{"formula": "cubic ScNiCuZn", "sg": "F-43m", "xc": "DFT (PBEsol)", "D(E) averaged from about 0.2 eV below to about 0.2 eV above EF [states/eV per atom]": 0.575, "average band velocity magnitude at EF [10⁵ m/s]": 5.285, "polycrystalline shear modulus in the Voigt-Reuss-Hill approximation [GPa]": 40.14, "aggregate Young's modulus Y (VRH) [GPa]": 108.9, "polarization-averaged intraband plasma energy [eV]": 5.773, "direction-averaged ρλ [10⁻¹⁶ Ω m²]": 8.382}
{"formula": "MoC(10-10) [P-6m2]/PbZrO3(001) [Pbam] interface", "xc": "r²SCAN+rVV10", "minimum distance across the interface d_min [Å]": 1.37, "interface dipole [eV]": 1.48}
{"formula": "Sr2Pt4InSn3", "sg": "P-4m2", "xc": "r2SCAN meta-GGA", "absorptive part of the interband relative permittivity at 3 eV": 6.1, "absorptive part of the interband relative permittivity at 5 eV": 6.0}
{"formula": "amorphous Sb16Te84 (at.%)", "xc": "r²SCAN with HSE06's shift", "remark": "a learned potential made the glass", "refractive index n at λ = 1550 nm": 5.145}
{"formula": "monoclinic KScCrBr6", "sg": "C2/c", "xc": "r²SCAN + SOC", "magnetocrystalline anisotropy K [MJ/m³]": 0.097, "MCA energy [meV per magnetic atom]": 0.17, "spin magnetization μ₀M [T]": 0.16}
{"formula": "tetragonal Li2Nb2OsIrGa2", "sg": "P-4m2", "xc": "r2SCAN meta-GGA", "E_f [eV atom⁻¹]": -0.50}
{"formula": "Cu5Mn2(PO4)4(OH)2", "sg": "P-1", "xc": "r²SCAN+U", "dNN(H–O) [Å]": 0.97, "dNN(P–O) [Å]": 1.52, "dNN(Cu–O) [Å]": 1.92, "dNN(Mn–O) [Å]": 2.11}
{"formula": "rhombohedral La2AgIrO6", "sg": "R-3", "xc": "r2SCAN meta-GGA", "⟨V_Bader⟩(Ag) [Å^3]": 16.0, "⟨V_Bader⟩(La) [Å^3]": 18.6, "⟨V_Bader⟩(Ir) [Å^3]": 11.1, "⟨V_Bader⟩(O) [Å^3]": 12.3}
{"formula": "Fe2MnAl", "sg": "P4/mmm", "xc": "r2SCAN meta-GGA", "spontaneous magnetization [T]": 1.86, "degree of spin polarisation at the Fermi energy [%]": -69, "expt.": "Fe2MnAl (Fm-3m): saturation moment per atom 0.33 μB (spontaneous magnetisation)"}
{"formula": "orthorhombic Y2Cu2In", "sg": "Cmmm", "xc": "r2SCAN meta-GGA", "E_f [eV atom⁻¹]": -0.43}
{"formula": "monoclinic C13H9NO2", "sg": "P2_1", "xc": "r²SCAN+rVV10", "N-site Vzz [×10²¹ V/m²]": -3.87, "η of the EFG at N": 0.16, "N quadrupolar coupling constant CQ (absolute value) [MHz]": 1.91, "N NQR frequency ν_NQR (highest line) [MHz]": 1.51}
{"formula": "wolframite-type MgMoO4", "sg": "P2/c", "xc": "r2SCAN meta-GGA", "remark": "elastically unstable", "stiffness coefficient c11 [GPa]": 226, "stiffness coefficient c12 [GPa]": 95.9, "stiffness coefficient c13 [GPa]": 102, "stiffness coefficient c22 [GPa]": 208, "stiffness coefficient c23 [GPa]": 89.3, "stiffness coefficient c33 [GPa]": 282}
{"formula": "rhombohedral Pd4Ni", "sg": "R-3m", "case": "magnetic moments reversed on every other (0001) plane", "xc": "r2SCAN meta-GGA", "volume [Å³/atom]": 14.3}
{"formula": "triclinic RhBi2", "sg": "P-1", "xc": "r²SCAN+rVV10", "layer exfoliation energy [meV/Å^2]": 34.9, "energy of exfoliation [meV atom⁻¹]": 141, "Fermi-level DOS of the isolated layer [per eV per atom]": 0.04, "monolayer band overlap [eV]": 0.07, "work function of the layer [eV]": 3.77}
{"formula": "orthorhombic UFeSe3", "sg": "Cmcm", "xc": "DFT (PBEsol)", "D(E) averaged from about 0.2 eV below to about 0.2 eV above EF [states/eV per atom]": 1.586, "electron spin polarization in an energy window around EF [%]": 93.70, "maximum local spin moment [μB]": 1.954}
{"formula": "GdAlO3(110) [Pnma] covered by Ta2C(0001) [P-3m1]", "xc": "r²SCAN+rVV10 with HSE06 band edges", "remark": "this method failed a lab check: a barrier's change between two metals on one substrate; 4f levels left out", "n-SBH [eV]": 2.50, "p-SBH [eV]": 4.33}
{"formula": "rhombohedral Li3Ni3Sn2", "sg": "R3m", "xc": "r2SCAN meta-GGA", "dNN(Ni–Sn) [Å]": 2.53, "dNN(Li–Ni) [Å]": 2.55, "Li–Li nearest-neighbor distance [Å]": 2.60}
{"formula": "PrIrPt", "sg": "Imma", "case": "-3% uniaxial strain along [100]", "xc": "vdW-DF-cx+U+SOC", "net magnetic moment μ [μ_B/atom]": 0.67}
{"formula": "rhombohedral BaPdF6 (barium hexafluoropalladate)", "sg": "R-3", "xc": "r2SCAN meta-GGA", "remark": "has imaginary modes", "wavenumber of the most imaginary phonon mode [cm-1]": -50, "ω_max [cm-1]": 654, "highest long-wavelength LO phonon frequency ωLO [cm-1]": 652}
{"formula": "monoclinic Li7Mn5O12", "sg": "P2/m", "case": "(100) biaxial strain, ε = -1%", "xc": "OFR2", "D(E) averaged from about 0.4 eV below to about 0.4 eV above EF [states/eV per atom]": 0.226, "electron spin polarization in an energy window around EF [%]": -99.34, "maximum local spin moment [μB]": 2.312}
{"formula": "orthorhombic Ba2HfO4", "sg": "Pbam", "xc": "r2SCAN meta-GGA", "⟨V_Bader⟩(Ba) [Å^3]": 23.1, "⟨V_Bader⟩(Hf) [Å^3]": 10.7, "⟨V_Bader⟩(O) [Å^3]": 15.2}
{"formula": "orthorhombic ScMgGaSn", "sg": "Pmmm", "xc": "r2SCAN meta-GGA", "spectral extent of optical hyperbolicity [eV]": 0.00, "average interband ε₂ between 800 and 2500 nm": 29}
{"formula": "monoclinic Y3CuAl3", "sg": "C2/m", "xc": "r2SCAN meta-GGA", "dNN(Cu–Al) [Å]": 2.49, "Al–Al nearest-neighbor distance [Å]": 2.61, "dNN(Y–Al) [Å]": 3.05}
{"formula": "orthorhombic Na3LiH4", "sg": "Cmmm", "xc": "r2SCAN meta-GGA", "number of electrons in occupied 1s states per H atom": 1.6, "occupied H 1s band center relative to the valence band maximum [eV]": -1.08}